First-principles data

Within PBEsol, Al3Ru4Si in Pmmm is found to have a formation energy per atom of -0.70 eV atom⁻¹.

The (10-13) surface of ZrBeB in P63/mmc was studied in r2SCAN, where its surface formation energy equals 2.67 J m-2.

211 MAX phase AlTa2C was studied in r2SCAN, where its coefficient of thermal expansion (CTE) in the a direction at 300 K equals 6.1 ×10⁻⁶ K⁻¹, its thermal expansion coefficient along the b axis at 300 K equals 6.1 ×10⁻⁶ K⁻¹ and its axial thermal expansivity α_c at 300 K equals 6.0 ×10⁻⁶ K⁻¹. When AlTa2C (P63/mmc) is measured, the linear thermal expansion coefficient is 9.2 10⁻⁶/K (powder, in the basal plane, 298 to 1073 K, high-temperature X-ray diffraction) and the linear thermal expansion coefficient is 6.4 10⁻⁶/K (powder, along c, 298 to 1073 K, high-temperature X-ray diffraction).

Within r2SCAN, Ru3Sc3GeSi2 in P-62m is found to have a ⟨V_Bader⟩(Sc) of 10.1 Å^3, a ⟨V_Bader⟩(Ru) of 19.8 Å^3, a ⟨V_Bader⟩(Ge) of 14.0 Å^3 and a ⟨V_Bader⟩(Si) of 19.0 Å^3.

Within r2SCAN, RhY6O12 in R-3 (600 K) is found to have a median heat-carrier MFP of 15 nm, a median group velocity of heat-carrying phonons of 3.3 km/s and a median heat-carrier lifetime of 4.0 ps.

CsGdTe2 in P63/mmc was studied in r2SCAN+rVV10 shifted to the HSE06 gap, where its ordinary index n_o at 589 nm (E ⊥ c) equals 2.92 and its refractive index at 589 nm for light polarized along c equals 2.66.

Within r2SCAN, ZnRh6Zr5 in Immm is found to have a free-carrier plasma energy without interband screening of 3.78 eV, a lowest principal unscreened plasma frequency of 2.94 eV, a lowest plasmon energy ħω_pl of 12.79 eV, a solar absorptance α_s (opaque) of 44 %, a light transmittance τ_v of a 10 nm layer of 34 % and a bandwidth of hyperbolic dispersion of 0.00 eV.

Al2Hf5N3 in R-3m (-0.5% [11-20] uniaxial strain) was studied in r2SCAN, where its mean density of states in a window of roughly ±0.2 eV centred on E_F equals 0.316 states/eV per atom, its E_strain equals 0.382 meV per atom and its uniaxial stress (tension positive) equals -1.597 GPa.

Sc3LaSi3 in P-1 was studied in r2SCAN (remark: the magnetic order is undecided), where its largest atomic magnetic moment equals 0.17 μ_B, its saturation magnetisation μ_0M_s equals 0.02 T, its magnitude of the spin polarization at the Fermi level equals 9 % and its E(lowest non-FM order) − E(FM) equals 0.0 meV per magnetic atom.

A lithium-on-magnesium antisite defect in Os2Mg4LiH13 in P63/mmc (4f position, fractional coordinates 1/3, 2/3, 0.55) was studied in HSE06, where its E(1+/1-) - E_VBM equals 1.34 eV and its E_CBM - E(1+/1-) equals 3.25 eV.

SnPb3SeTe2S in C2 was studied in PET-OMat-S (machine-learned potential) (remark: doubtful: the cells may differ in a second way, such as a distortion that only some of them made, so their differences needn't come from the stated change), where its E_rel (reference: Pmm2 ordering, 46% unlike pairs) equals -3.398 meV per atom.

Within HSE06+SOC, mobile holes (h⁺) in AgYSrTe2S in Cmcm is found to have a thermopower at 300 K for a doping level of 1e+18 cm⁻³ of 433 μV K⁻¹, a thermopower at 300 K for a doping level of 1e+19 cm⁻³ of 251 μV K⁻¹, a thermopower at 300 K for a doping level of 1e+20 cm⁻³ of 122 μV K⁻¹ and a thermopower at 300 K for a doping level of 1e+21 cm⁻³ of 22 μV K⁻¹.

The (210) surface of Mg2Ir5GeB2 in P4/mbm (ending in Mg over IrGe (out of Ir3Ge) and Mg) was studied in r2SCAN, where its work function Φ equals 4.60 eV.

BiGa4As3 in P-43m was studied in r2SCAN+rVV10, where its volume-normalised absorption cross-section of a small spherical particle in water over 400–700 nm equals 6.9 μm²/μm³ and its volume-normalised absorption cross-section of a small spherical particle in water over 700–1350 nm equals 1.2 μm²/μm³.

Na2Ga2GeO6 in C2/m was studied in r2SCAN, where its energy above the convex hull equals 12 meV per atom, its cohesive energy E_c equals 4.62 eV atom⁻¹ and its D_calc equals 4.87 g/cm³.

SnZrS2Se2 in Cm was studied in HSE06+D3(BJ), where its volume equals 23.2 Å^3/atom.

Within HISS, Ga2InAsSb2 in P3m1 ((10-10) plane strained biaxially by -1.5%) is found to have a volume of 27.8 Å^3/atom.

Within r2SCAN+SOC, conduction electrons in Hf3O3N2 in Cmc21 is found to have a thermopower at 600 K for a doping level of 1e+18 cm⁻³ of -742 μV K⁻¹, a thermopower at 600 K for a doping level of 1e+19 cm⁻³ of -543 μV K⁻¹, a thermopower at 600 K for a doping level of 1e+20 cm⁻³ of -346 μV K⁻¹ and a thermopower at 600 K for a doping level of 1e+21 cm⁻³ of -157 μV K⁻¹.

Within r2SCAN+rVV10, Pnnm OsP2(010) on P63/mmc WSe2(0001) is found to have a work of separation per unit area of 0.40 J m-2, a shortest nearest-neighbor distance across the interface of 3.28 Å and an interface dipole potential of 0.21 eV.

Cu2TlCsBr3Cl in P1 ((001) plane strained biaxially by +2.4%) was studied in r2SCAN, where its ε_zz (z normal to the (001) plane) equals -2.852 %.

Zn6SSe2Te3 in Pmm2 was studied in PBEsol, where its volume equals 24.5 Å^3/atom.

CrPdAgO4 in Imma was studied in r2SCAN+U, where its energy separation to the next valence band of the same spin equals 0.00 eV.

Within r2SCAN-L, Zr2SiC in P63/mmc ((0001) plane strained biaxially by +1%) is found to have a mean density of states in a window of roughly ±0.2 eV centred on E_F of 0.409 states/eV per atom.

BaSrGe4 in Immm was studied in r2SCAN, where its ⟨V_Bader⟩(Ba) equals 28.1 Å^3, its ⟨V_Bader⟩(Sr) equals 20.7 Å^3 and its ⟨V_Bader⟩(Ge) equals 28.5 Å^3.